{"formula": "TaYb₃O₆", "sg": "C2/m", "xc": "HSE", "calculated E_g^dir [eV]": 0.96}
{"formula": "Immm Ti3B4(001) on Fm-3m HfO2(111)", "xc": "r2SCAN+rVV10 with HSE06 band edges", "remark": "this method failed a lab check: a barrier's change between two metals on one substrate", "barrier height Φ_Bp [eV]": 4.70}
{"formula": "C2/m NbTe2(20-1) on Fm-3m K2Se(111)", "xc": "r2SCAN+rVV10", "remark": "this method failed a lab check: work of separation", "ideal work of separation (W_sep) [J/m2]": 0.292}
{"formula": "CrNi2Si3", "sg": "Pmc21", "xc": "r²SCAN", "elastic stiffness C44 [GPa]": 100, "elastic stiffness C55 [GPa]": 162, "elastic stiffness C66 [GPa]": 151}
{"formula": "NbTaO₅", "sg": "P1̄", "xc": "HSE", "calculated E_g^dir [eV]": 4.54}
{"formula": "ordered In₀.₅Ga₀.₂₅Al₀.₂₅Sb₀.₇₅As₀.₂₅", "sg": "P1", "case": "(001)-plane biaxial strain: +2%", "xc": "HSE", "V/N [A^3/atom]": 31}
{"formula": "InHf3N2", "sg": "P63/mmc", "case": "(0001) surface, slab: large", "xc": "RPBE", "RPBE-calculated hydrogen adsorption energy ΔE_H* [eV]": -1.20}
{"formula": "Sr₂NCl", "sg": "R3̄m", "xc": "r²SCAN", "N NQCC (absolute value) [MHz]": 0.556, "highest zero-field quadrupole resonance frequency of the N nuclei [MHz]": 0.417, "principal EFG component V_zz at the Cl site [×10²¹ V/m²]": 1.71, "EFG asymmetry (Cl)": 0.00, "Cl NQCC (absolute value) [MHz]": 3.37, "highest zero-field quadrupole resonance frequency of the Cl nuclei [MHz]": 1.69}
{"formula": "AlHfMg₁₄", "sg": "Amm2", "xc": "r²SCAN", "electronic density of states N(E_F) with SO coupling [per eV per atom]": 0.45, "cohesion energy calculated with SO coupling [eV/atom]": 2.07}
{"formula": "CsRbGeSe2S", "sg": "C2/m", "xc": "r2SCAN+rVV10", "nearest-neighbour bond length d(Ge–Se) [angstrom]": 2.29, "nearest-neighbour bond length d(Ge–S) [angstrom]": 2.31, "nearest-neighbour bond length d(Rb–Se) [angstrom]": 3.37, "nearest-neighbour bond length d(Cs–Se) [angstrom]": 3.60}
{"formula": "SrBi2ZrO6", "sg": "R3", "case": "at 8 GPa", "xc": "r2SCAN+D3(BJ)-ATM", "V/N [A^3/atom]": 14}
{"formula": "ZnAg₂AsS₄", "sg": "I4̄", "case": "Se replacing As (Se_As), 1 of 4 replaced", "xc": "GGA-PBEsol", "substitution energy E_sub [eV]": 1.1}
{"formula": "C₈H₅FN₄", "sg": "P1̄", "case": "at p = 3 GPa", "xc": "rVV10", "V/N [A^3/atom]": 9}
{"formula": "Al₅C₃N", "sg": "P6₃mc", "case": "uniaxially strained by +1% along [112̄0]", "xc": "HISS", "calculated direct band gap [eV]": 2.897}
{"formula": "Al₃PdCo₂Zr₃", "sg": "P6̄2m", "xc": "LDA", "remark": "doubtful: it includes the strain energy of another functional's geometry", "formation energy [eV/atom]": -0.7}
{"formula": "BiSbTe₃", "sg": "R3m", "case": "holes", "xc": "HSE06+SOC", "thermopower S with 1e+18 carriers/cm³ at 600 K [uV/K]": 29, "thermopower S with 1e+19 carriers/cm³ at 600 K [uV/K]": 110, "thermopower S with 1e+20 carriers/cm³ at 600 K [uV/K]": 171, "thermopower S with 1e+21 carriers/cm³ at 600 K [uV/K]": 60}
{"formula": "TiAl2Ge", "sg": "I4/mmm", "xc": "r²SCAN", "smallest aluminum–aluminum separation d_min [angstrom]": 2.67, "nearest-neighbour bond length d(Ti–Ge) [angstrom]": 2.67}
{"formula": "Bi6FeNb3O18", "sg": "P1", "xc": "r2SCAN+U and HSE06", "remark": "signs depend on the cell's orientation", "piezoelectric strain tensor component d21 [pC/N]": -16.5, "piezoelectric strain tensor component d22 [pC/N]": -29.1, "piezoelectric strain tensor component d23 [pC/N]": 4.5, "piezoelectric strain tensor component d24 [pC/N]": -14.8, "piezoelectric strain tensor component d25 [pC/N]": -4.2, "piezoelectric strain tensor component d26 [pC/N]": 0.8}
{"formula": "TaSe₃(001) on a rhombohedral MoS₂(0001) substrate", "xc": "r2SCAN+rVV10", "remark": "this method failed a lab check: work of separation", "ideal work of separation (W_sep) [J/m2]": 0.27}
{"formula": "SrAsO₃", "sg": "P1", "xc": "r²SCAN", "Froehlich coupling parameter of the electron polaron": 4.13, "electron polaron binding energy [meV]": 194, "conduction-band polaron mass [m_0]": 3.1, "α_h": 9.59, "average ħω_LO [meV]": 44}
{"formula": "MnNi₂GeO₆", "sg": "R3", "xc": "r2SCAN+U", "Pugh's ratio B/G": 1.87, "longitudinal sound velocity v_L [km s⁻¹]": 7.89, "sound velocity v_T (shear mode) [km s⁻¹]": 4.41, "mean sound speed [km s⁻¹]": 4.90, "T_D [K]": 691, "κ_min [W/(m·K)]": 2.1}
{"formula": "GaSrSiH", "sg": "P3m1", "case": "(101̄0)-plane biaxial strain: -1.2%", "xc": "GGA-PBEsol", "V/N [A^3/atom]": 18, "experimental value": "unstrained GaSrSiH (P3m1): volume 19.00 Å³/atom (diffraction)"}
{"formula": "NbSc₂LiO₆", "sg": "R3", "case": "(0001)-plane biaxial strain: +4.5%, cell clamped out of plane", "xc": "GGA-PBEsol", "lowest optical phonon frequency at Γ (imaginary shown as negative) [1/cm]": 125.8}
{"formula": "Co2CuSnGe", "sg": "Pmma", "xc": "r2SCAN+SOC", "spin magnetization μ₀M [T]": 0.19}
{"formula": "Au(111)/BaCO₃(100)", "xc": "r2SCAN+rVV10 with HSE06 band edges", "remark": "this method failed a lab check: a barrier's change between two metals on one substrate", "barrier height Φ_Bn [eV]": 3.97, "barrier height Φ_Bp [eV]": 2.29}
{"formula": "Cu₂Sc₆O", "sg": "P2₁/c", "xc": "r²SCAN", "elastic stiffness C11 [GPa]": 161, "elastic stiffness C12 [GPa]": 57.0, "elastic stiffness C13 [GPa]": 66.8, "elastic stiffness C22 [GPa]": 154, "elastic stiffness C23 [GPa]": 36.7, "elastic stiffness C33 [GPa]": 154}
{"formula": "amorphous Si57H17C15N11 at 2.375 g/cm³", "xc": "r2SCAN with HSE06's shift", "remark": "a learned potential made the glass; this method failed a lab check: refractive index", "index of refraction at 633 nm": 3.257}
{"formula": "Ba4La2HfTi5H6O12", "sg": "P-3m1", "xc": "r²SCAN", "calculated E_gap [eV]": 0.0}
{"formula": "C5A3 (Al₆Ca₅O₁₄)", "xc": "r²SCAN", "phonon cutoff frequency [1/cm]": 945, "frequency of the uppermost LO branch as q → 0 [1/cm]": 945, "average phonon wavenumber [1/cm]": 419, "Debye temperature from the first moment of the phonon density of states [K]": 804, "largest frequency gap in the phonon band structure [1/cm]": 36, "zero-point energy [meV atom⁻¹]": 77.9}
{"formula": "Ca2TiRh4As3", "sg": "P-4m2", "xc": "r2SCAN+SOC", "density of states N(E) averaged over approximately E_F ± 0.4 eV [states/eV per atom]": 0.570}
{"formula": "Nb₂BaO₄", "sg": "P2₁2₁2₁", "case": "interstitial H atom (Hᵢ)", "xc": "the study of a defect (r2SCAN, against HSE06's band edges)", "ΔE_f of the defect at midgap under optimal growth conditions for its formation [eV]": 0.67}
{"formula": "RuNb₂Ta", "sg": "P4/mmm", "xc": "r²SCAN", "average Bader charge of Ta [e]": 0.06, "average Bader charge of Nb [e]": 0.64, "average Bader charge of Ru [e]": -1.34}